formula	space group	system	lab value	functional	volume [Å³/atom]
Ga2SbP	P-4m2	-	-	DFT-LDA	23.5
Pt2Al3	P-3m1	-	-	DFT (PBE)	16.3
Sn$_{2}$Ag$_{2}$Se$_{3}$	R$\bar{3}$m, no. 166	-	-	DFT (PBE)	25.4
T2-Al$_{2}$MgC$_{2}$	P$\bar{3}$m1, no. 164	ε_[11$\bar{2}$0] = +2%, uniaxial	unstrained Al2MgC2 (P-3m1): volume = 11.49 Å³/atom (298 K, diffraction)	DFT (PBE)	11.7